DFT results

Calculations on AgZnGa2 (P4/mmm) with DFT-r2SCAN yield a formation energy of 0.11 eV/atom.

Calculations on a dilute Pd solute in FeNi$_{3}$ (I4/mmm) with DFT-r2SCAN (remark: it replaces Ni) yield a heat of solution at saturation of 0.35 eV, a change of volume of 5.3 Å³ per solute atom and a solute moment of 0.2 μB.

Experiment gives EuMg2Sb2 (P-3m1) a thermal conductivity of 3.7 W/(m K) (polycrystal, 304 K, less the electrons' part). Calculations on EuMg$_{2}$Sb$_{2}$ (P$\bar{3}$m1) (at a temperature of 300 K) with r2SCAN+rVV10 yield a lattice thermal conductivity of 6.3 W/(m K), an isotopically pure lattice thermal conductivity of 6.5 W/(m K), a lattice thermal conductivity in 100 nm grains of 4.1 W/(m K), a lattice thermal diffusivity of 4.7 mm²/s, an isochoric heat capacity of 1.36 MJ/(m³ K) and a heat capacity weighted anharmonic linewidth percent of frequency of 0.77.

With r2SCAN with HSE06 band edges, we obtain for a vacant oxygen site in Sr$_{2}$Ta$_{2}$O$_{7}$ (Cmcm) (Wyckoff site 8f, x = 0, y = 0.21, z = 0.01, optimal growth conditions for forming this defect) (remark: further charges may be stable; The perfect crystal gains by a distortion that a defect or a carrier set off in another calculation, so it is probably unstable at 0 K, and these numbers are for the undistorted form) a formation energy with Fermi level in mid gap of -2.11 eV.

With r2SCAN+rVV10, we obtain for Rb$_{3}$U$_{2}$PuTe$_{6}$ (C2/m) a mean Bader charge (Rb) of 0.78 e, a mean Bader charge (U) of 1.74 e, a mean Bader charge (Pu) of 1.58 e and a mean Bader charge (Te) of -1.23 e.

Calculations on RhPt$_{5}$ (C2/m) with DFT-HSE06 (remark: without LO-TO splitting) yield a highest zone-center phonon of 209 cm-1.

With r2SCAN with HSE06 band edges, we obtain for an aluminum-on-scandium antisite in ScAl$_{3}$N$_{4}$ (Cm) (remark: further charges may be stable; Its formation energy is below zero at every Fermi level, so either the crystal takes up this defect in bulk, or a competing phase that would limit it isn't listed) a zero phonon line (electron capture at charge +1) of 4.58 eV, a relaxation energy (electron capture at charge +1) of 0.70 eV, a mean phonon energy (electron capture at charge +1) of 74 meV, a lower bound on the Huang Rhys factor (electron capture at charge +1) of 9.4, a classical barrier to nonradiative capture (electron capture at charge +1) of 5.38 eV and an emission peak if radiative (electron capture at charge +1) of 3.88 eV.

With optB88-vdW, we obtain for a neutral selenium-on-sulfur antisite (site 3 of 6) in Pt$_{2}$S$_{3}$Se (P3m1) (36-atom simulation cell) a theoretical widest gap near the Fermi level of 0.274 eV and a theoretical gap between filled and empty levels of 0.274 eV.

With DFT-r2SCAN, we obtain for SrNiPdIn5 (Imm2) an elastic constant (C44) of 32.4 GPa, an elastic constant (C55) of 30.5 GPa and an elastic constant (C66) of 40.4 GPa.

Calculations on Rb$_{3}$UPu$_{3}$S$_{8}$ (R$\bar{3}$m) with r2SCAN+rVV10 yield an effective density of valence states at 300 K of 1.3e+20 per cm³, a distance to the next valence band of its spin of 0.00 eV and a distance to the valence top of the other spin of 1.92 eV.

Calculations on the (112) face of Sr$_{2}$Mn$_{3}$Bi$_{2}$O$_{2}$ (I4/mmm) (half a plane of Mn termination above Sr) with DFT-r2SCAN yield a work function of 3.33 eV.

Calculations on Ca2ZnBi2 (P21/c) with r2SCAN+rVV10 yield an electron mass (at 3° from a) of 0.35 m_e, an electron mass (along b) of 0.64 m_e and an electron mass (at 3° from the normal to the ab plane) of 3.6 m_e.

Calculations on the (110) face of Ti$_{2}$CuSb$_{3}$ (P$\bar{4}$m2) with r2SCAN+rVV10 yield a surface energy of 0.87 J/m2.

With DFT-r2SCAN, we obtain for the (101) surface of BaHfN2 (P4/nmm) (ending in Ba over N, from the bulk band edges) a surface ionization energy of 2.65 eV.

With r2SCAN + spin-orbit coupling, we obtain for holes in K$_{2}$ZrO$_{3}$ (Pnma) a highest power factor over relaxation time (300 K) of 9.2 ×10¹⁰ W/(m K² s), a highest power factor over relaxation time (600 K) of 15 ×10¹⁰ W/(m K² s) and a highest power factor over relaxation time (900 K) of 17 ×10¹⁰ W/(m K² s).

In the lab, Si0.4Ge0.6 (alloy, amorphous) shows an optical gap of 1.53 eV (film, hydrogenated (about 10 at.% H), E04 gap (absorption 10^4 cm-1), photothermal deflection spectroscopy). With DFT-HSE06, we obtain for Si2Ge3 (R3m) (at 6 GPa) a theoretical band gap of 0.99 eV.

Calculations on CdGeO$_{3}$ perovskite (at a temperature of 600 K) with DFT-r2SCAN yield a lattice thermal conductivity within one 100 nm grain (a) of 3.0 W/(m K), a lattice thermal conductivity within one 100 nm grain (b) of 3.1 W/(m K) and a lattice thermal conductivity within one 100 nm grain (c) of 3.0 W/(m K).

As measured, Nd2O3 (Ia-3) has a volume of 16.97 Å³/atom (diffraction). With DFT-r2SCAN, we obtain for C-type Nd$_{2}$O$_{3}$ a volume of 17.3 Å³/atom.

Calculations on LiRhGa$_{5}$ (P4/mmm) with DFT-r2SCAN yield a reflectance (450 nm) of 60 %, a reflectance (550 nm) of 67 %, a reflectance (633 nm) of 64 % and a reflectance (650 nm) of 64 %.

Calculations on RuPdGaAl (Pmmm) with DFT-r2SCAN yield a mean Bader basin volume (Ru) of 19.6 Å³, a mean Bader basin volume (Pd) of 18.3 Å³, a mean Bader basin volume (Ga) of 11.3 Å³ and a mean Bader basin volume (Al) of 5.6 Å³.

With DFT (LDA), we obtain for MgAgSn (I4/mmm) (remark: doubtful) a density of states within about 0.2 eV of the Fermi level of 0.369 states/eV per atom.

Calculations on GeH$_{3}$Cl (Cmc2$_{1}$) with rVV10 yield an electron effective mass of 0.50 m_e.

Calculations on the (101) face of AgCuAl$_{2}$Te$_{4}$ (I$\bar{4}$) (Te termination above Al, from the bulk band edges) with DFT-HSE06 yield a surface ionization energy of 5.60 eV.

Calculations on single-layer SnS supported on HfN(100) with r2SCAN+rVV10 (remark: the sheet didn't stay whole) yield a unrelaxed work of separation of 2.071 J/m², a spacing of 2.955 Å, a work function of the contact of 2.292 eV and a change of vacuum level on adding the sheet of 1.611 eV.